DFT results

orthorhombic MnCoSi [Pnma] was studied in r²SCAN, where its energy above hull equals 0.0 meV/atom, its cohesive energy equals 4.67 eV/atom, its states at Fermi level equals 0.22 per eV per atom, its unenhanced Sommerfeld coefficient equals 1.53 mJ/(mol K²) and its density equals 6.55 g/cm³.
TaRh [Pmma] was studied in PBEsol+DMFT, where its electronic heat capacity coefficient γ equals 4.206 mJ/(mol K²).
Within r²SCAN, NbMnIrGa [F-43m] is found to have an energy above hull of 121 meV/atom, a cohesive energy of 5.29 eV/atom, a states at Fermi level of 0.53 per eV per atom, an unenhanced Sommerfeld coefficient of 4.96 mJ/(mol K²), a density of 11.35 g/cm³ and a formation energy with spin-orbit coupling of -0.387 eV/atom.
NbO(AsO₄) [Pnma] was studied in r2SCAN, harmonic, where its ratio of the lowest phonon gap's upper edge to its lower (1 if there is no gap) by r2SCAN equals 1.34, its zero-point energy by r2SCAN equals 76.8 meV per atom and its vibrational entropy at 298 K by r2SCAN equals 132.3 J/(mol K).
TiRh₄Zn₃ [I4/mmm] was studied in r²SCAN, where its energy above hull equals 0.0 meV/atom, its cohesive energy equals 4.53 eV/atom, its states at Fermi level equals 0.45 per eV per atom, its unenhanced Sommerfeld coefficient equals 8.56 mJ/(mol K²) and its density equals 10.06 g/cm³.
LaCuO3 [R-3c] (-1% uniaxial strain along [11-20]) was studied in PBEsol+DMFT, where its electronic heat capacity coefficient γ equals 3.650 mJ/(mol K²).
Within r2SCAN+rVV10, Cs₃Ce₃SnS₈ [R-3m] is found to have an energy above hull of 58 meV/atom, a cohesive energy of 4.68 eV/atom, a states at Fermi level of 0.81 per eV per atom, an unenhanced Sommerfeld coefficient of 28.8 mJ/(mol K²), a density of 4.13 g/cm³ and a formation energy with spin-orbit coupling of -1.780 eV/atom.
Within r²SCAN, Rh₆Zn₅Ge [Cmmm] is found to have an energy above hull of 0.0 meV/atom, a cohesive energy of 4.19 eV/atom, a states at Fermi level of 0.33 per eV per atom, an unenhanced Sommerfeld coefficient of 9.4 mJ/(mol K²) and a density of 10.57 g/cm³.
Within PBEsol+DMFT, ZrTiGe [Ima2] is found to have an electronic heat capacity coefficient γ of 4.845 mJ/(mol K²).
Within r²SCAN, TiNi₁₄Sb [P4/mmm] is found to have an energy above hull of 57 meV/atom, a cohesive energy of 4.61 eV/atom, a states at Fermi level of 1.12 per eV per atom, an unenhanced Sommerfeld coefficient of 42.2 mJ/(mol K²), a density of 9.13 g/cm³ and a formation energy with spin-orbit coupling of -0.090 eV/atom.
Within r²SCAN, LaW₂Si₂C [P4/mmm] is found to have an energy above hull of 0.0 meV/atom, a cohesive energy of 6.56 eV/atom, a states at Fermi level of 0.38 per eV per atom, an unenhanced Sommerfeld coefficient of 5.34 mJ/(mol K²), a density of 9.72 g/cm³ and a formation energy with spin-orbit coupling of -0.412 eV/atom.
Within r²SCAN, Hf₄Co₇Si₆ [Im-3m] is found to have an energy above hull of 0.0 meV/atom, a cohesive energy of 5.80 eV/atom, a states at Fermi level of 0.35 per eV per atom, an unenhanced Sommerfeld coefficient of 14.1 mJ/(mol K²), a density of 9.63 g/cm³ and a formation energy with spin-orbit coupling of -0.714 eV/atom.
a-Si₀.₇₁P₀.₁₈Ge₀.₁₁O₂.₀₉ was studied in r2SCAN+rVV10 (remark: a learned potential made the glass), where its vibrational entropy at 300 K equals 1.78 k_B per atom and its zero-point energy equals 103 meV/atom.
The (100) surface plane of WMo₂Ge₆ [Fmmm] (7.0 Å film) was studied in PBEsol+DMFT, where its electronic heat capacity coefficient γ equals 17.028 mJ/(mol K²).
sylvanite AgAuTe₄ was studied in r2SCAN+rVV10, where its energy above hull equals 0.0 meV/atom, its cohesive energy equals 2.91 eV/atom, its states at Fermi level equals 0.04 per eV per atom, its unenhanced Sommerfeld coefficient equals 0.60 mJ/(mol K²), its density equals 7.95 g/cm³ and its formation energy with spin-orbit coupling equals -0.075 eV/atom. In the lab, it shows a density of 8.2 g/cm³ (sylvanite).
ordered Sr₀.₇₅Ca₀.₂₅Mg [P4/mmm] was studied in r²SCAN, where its energy above hull equals 38 meV/atom, its cohesive energy equals 1.84 eV/atom, its states at Fermi level equals 0.86 per eV per atom, its unenhanced Sommerfeld coefficient equals 4.08 mJ/(mol K²) and its density equals 2.34 g/cm³.
La₂Cu₄AgGa₃ [P-4m2] was studied in r²SCAN, where its energy above hull equals 46 meV/atom, its cohesive energy equals 3.86 eV/atom, its states at Fermi level equals 0.56 per eV per atom, its unenhanced Sommerfeld coefficient equals 13.2 mJ/(mol K²) and its density equals 7.55 g/cm³.
C15 LaPt₂ [Fd-3m] was studied in r²SCAN, where its electron phonon coupling lambda equals 0.22, its three lowest branches share of lambda equals 29 %, its superconducting temperature equals 0.00 K, its superconducting temperature anisotropic equals 0.00 K, its Sommerfeld coefficient with phonon enhancement equals 2.6 mJ/(K² mol of formula units) and its states of both spins at Fermi level equals 0.30 per eV per atom. As measured, LaPt2 (Fd-3m) has a superconducting temperature of 0.46 K and a Sommerfeld coefficient of 1.17 mJ/(mol K²) (low-temperature heat capacity).
Nb₅VPt₂ [P-4m2] was studied in r²SCAN, where its energy above hull equals 15 meV/atom, its cohesive energy equals 6.47 eV/atom, its states at Fermi level equals 1.03 per eV per atom, its unenhanced Sommerfeld coefficient equals 19.44 mJ/(mol K²), its density equals 11.18 g/cm³ and its formation energy with spin-orbit coupling equals -0.457 eV/atom.
Within PBEsol+DMFT, Ba₆FeCoC₈ [P-1] is found to have an electronic heat capacity coefficient γ of 63.44 mJ/(mol K²).
La12Rh6In [Im-3] was studied in r²SCAN, where its energy above hull equals 19 meV/atom, its cohesive energy equals 4.96 eV/atom, its states at Fermi level equals 0.93 per eV per atom, its unenhanced Sommerfeld coefficient equals 41.8 mJ/(mol K²) and its density equals 7.14 g/cm³.
Sr₂EuRhO₆ [P2₁/c] was studied in r²SCAN, where its energy above hull equals 0.0 meV/atom, its cohesive energy equals 5.18 eV/atom, its states at Fermi level equals 0.23 per eV per atom, its unenhanced Sommerfeld coefficient equals 5.5 mJ/(mol K²) and its density equals 6.28 g/cm³.
Within self-consistent phonons (a learned potential corrected by r2SCAN, on DFT's structure as the potential relaxed it when warm), Zr₄Cu₂In₅ [P2/m] (temperature: 300) is found to have a vibrational entropy at 300 K by SCPH in a potential corrected to r2SCAN of 427 J/(mol K) and an anharmonicity σ, without zero-point motion, at 300 K by SCPH in a potential corrected to r2SCAN of 0.22.
K2MgTiSi2 [P-4m2] (temperature: 300) was studied in PET-MAD, anharmonic (SCPH), at 300 K, on a structure that the potential relaxed and DFT didn't, where its volume at 300 K by SCPH in a learned potential equals 27.16 Å³ per atom and its vibrational entropy at 300 K by SCPH in a learned potential equals 184.2 J/(mol K).